First-principles data

AgCuCdSiSe4 (I-4)
functional: r2SCAN meta-GGA
heat of formation: -0.45 eV/atom

Ti3RhGe2 (Immm)
functional: r2SCAN meta-GGA
first-neighbor distance r(Rh–Ge): 2.60 Å
first-neighbor distance r(Ti–Ge): 2.60 Å
first-neighbor distance r(Ti–Rh): 2.62 Å

YS on top of 3C-SiC(110)
functional: r2SCAN with HSE06 band edges
remark: this method failed its lab check
Schottky barrier to the conduction band: 0.40 eV
Schottky barrier to the valence band: 1.82 eV

Pr2MoB2O9 (P-1), Vac_O center, site multiplicity 2, Wyckoff letter i, coordinates 0.36, 0.06, 0.38
functional: r2SCAN with HSE06 band edges
remark: further charges may be stable
number of unpaired electrons in the +2 charge state: 0.00
number of unpaired electrons in the +1 charge state: 1
number of unpaired electrons in the 0 charge state: 0.00

Mn2PdPt9 (P4/mmm)
functional: r2SCAN meta-GGA
density of electronic states at ε_F: 0.78 per eV per atom

KNa2MgH5 (Immm)
functional: DFT (PBEsol)
minimum optical phonon frequency ω_min at the Γ point (imaginary modes negative): 105.8 cm⁻¹
mean clamped-ion dielectric constant: 3.314
directionally averaged long-wavelength refractive index: 1.820

Co8MnS8 (Fm-3m)
functional: r2SCAN meta-GGA
Co 3d partial density of states at the Fermi level per eV per Co atom: 0.74
Mn 3d partial density of states at the Fermi level per eV per Mn atom: 0.46
S 3p partial density of states at the Fermi level per eV per S atom: 0.19

BaSnF6 (R-3), interstitial H, in the growth that favours it most
functional: r2SCAN with HSE06 band edges
formation energy (charge +1, Fermi level at VBM): -3.62 eV
formation energy (charge 0, Fermi level at VBM): 2.98 eV
formation energy (charge -1, Fermi level at VBM): 8.64 eV

YP5 (P21/m)
functional: r2SCAN shifted to the HSE06 gap
calculated offset of the absorption onset above the band gap: 0.68 eV
energy at which direct absorption first reaches 10 per micrometre: 2.38 eV
direct absorption coefficient at 589 nm: 7.5 per μm
maximum theoretical PV efficiency for a 0.5-micrometer-thick absorber (direct absorption only): 11.9 %

Na3PdAs3 (C2/m)
functional: r2SCAN meta-GGA
reflectance at 450 nm: 29 %
reflectance at 550 nm: 30 %
reflectance at 633 nm: 28 %
reflectance at 650 nm: 28 %

SiSeS (P2/m)
functional: HSE06 hybrid DFT
calculated E_gap: 0.91 eV

AgInTe2 (I-42d), interstitial Te
functional: r2SCAN+rVV10 with HSE06 band edges
number of unpaired electrons in the +1 charge state: 1
number of unpaired electrons in the 0 charge state: 0.00

La2AgP2O (C2/m), p-type transport
functional: HSE06 + spin-orbit coupling
S (300 K, doping 1e+18 cm⁻³): 474 uV/K
S (300 K, doping 1e+19 cm⁻³): 277 uV/K
S (300 K, doping 1e+20 cm⁻³): 102 uV/K
S (300 K, doping 1e+21 cm⁻³): 24 uV/K

double perovskite Sr2YTaO6, 4 GPa
functional: DFT (PBEsol)
calculated E_gap: 3.90 eV
measured: Sr2YTaO6 (P21/c) at ambient pressure: band gap = 4.7 eV (powder, diffuse reflectance)

La2Mg3Ga2 (C2/m)
functional: r2SCAN meta-GGA
volume per atom: 25.5 A^3/atom

Cs2HgF (C2/m)
functional: r2SCAN+rVV10
heat of formation: -1.53 eV/atom

(001) Ca3Al2O6 surface (I4/mmm), outermost layer O, subsurface Ca
functional: r2SCAN meta-GGA
surface formation energy: 1.01 J/m2

Zr2Al3 (P4/m)
functional: r2SCAN meta-GGA
average Bader volume of Zr: 17.2 Å3
average Bader volume of Al: 19.5 Å3

GeTeSe glass (atomic ratio Ge:Te:Se = 32:40:28)
functional: r2SCAN+rVV10
remark: a learned potential made the glass; its conductivities tend to be high
k_min(300 K) in the Cahill-Pohl model: 0.25 W m⁻¹ K⁻¹
Cahill minimum lattice thermal conductivity κ_min at high temperature: 0.25 W m⁻¹ K⁻¹
speed of sound (longitudinal): 2.22 km s⁻¹
transverse sound velocity v_t: 1.21 km s⁻¹

CsCl-type LaAg
functional: revTPSS
heat of formation: -0.18 eV/atom

Au3In (P4/mmm)
functional: DFT-LDA
minimum optical phonon frequency ω_min at the Γ point (imaginary modes negative): 74.43 cm⁻¹

LiBaBO3 (P21/c), at 300 K
functional: r2SCAN meta-GGA
phonon thermal conductivity: 1.8 W m⁻¹ K⁻¹
isotopically pure lattice thermal conductivity: 1.8 W m⁻¹ K⁻¹
phonon thermal conductivity κ_ph in grains of size 100 nm: 1.5 W m⁻¹ K⁻¹
thermal diffusivity α (lattice only): 0.80 mm²/s
C_V per unit volume: 2.27 MJ/(m³ K)

LiBaCuSiTe4 (I-4)
functional: HSE06 hybrid DFT
calculated minimum direct band gap: 1.29 eV
calculated band gap including spin-orbit coupling: 1.29 eV
crystallographic density D_x: 5.00 g/cm³
formation energy with respect to competing phases: 16 meV/atom

R-3 ZnTiO3(0001)/P-3m1 CaCd2As2(0001) interface
functional: r2SCAN+rVV10 with HSE06 band edges
ΔE_v (ZnTiO3 relative to CaCd2As2): -2.98 eV
ΔE_c (ZnTiO3 relative to CaCd2As2): 0.88 eV

Hf–W–O glass (17.6 at.% Hf, 11.8 at.% W and 70.6 at.% O)
functional: r2SCAN+rVV10
remark: a learned potential made the glass; the cells have voids
mass density ρ_m: 7.27 g/cm³

ordered Mg0.5Hg0.5O (R-3m), uniaxial [1-100] strain of +2%
functional: DFT (PBEsol)
remark: without LO-TO splitting
highest-frequency Γ mode without LO–TO splitting: 662 cm⁻¹

ordered Ga0.75Al0.25P (P-43m), Vac_P center
functional: r2SCAN with HSE06 band edges
remark: further charges may be stable
number of unpaired electrons in the +3 charge state: 0.00
number of unpaired electrons in the +1 charge state: 0.00
number of unpaired electrons in the 0 charge state: 1
number of unpaired electrons in the -1 charge state: 0.00
number of unpaired electrons in the -3 charge state: 0.00

NbSe2Cl2 (P-1)
functional: r2SCAN+rVV10 and r2SCAN
band center of the strongest IR absorption: 274 cm⁻¹
integrated intensity of the strongest infrared absorption band: 215 km/mol
combined IR intensity of all vibrational modes: 520 km/mol
frequency of the highest polar LO mode: 355 cm⁻¹

Ca2Ta2O7 (Fd-3m), (110) surface, ending in half a plane of O over half a plane of CaTa, half a plane of O and CaTaO3
functional: r2SCAN meta-GGA
outward displacement of the outermost O atoms relative to the slab centre: -0.04 Å

B3 BeS, biaxially strained by +0.75% in the (110) plane
functional: HSE06 hybrid DFT
calculated min. direct gap: 6.765 eV

Rh6CoPt (Cmmm)
functional: DFT (PBEsol)
compression modulus: 281 GPa

La2Rh2Zn (C2/c)
functional: PET-OMAD-S (machine-learned potential)
compression modulus: 87 GPa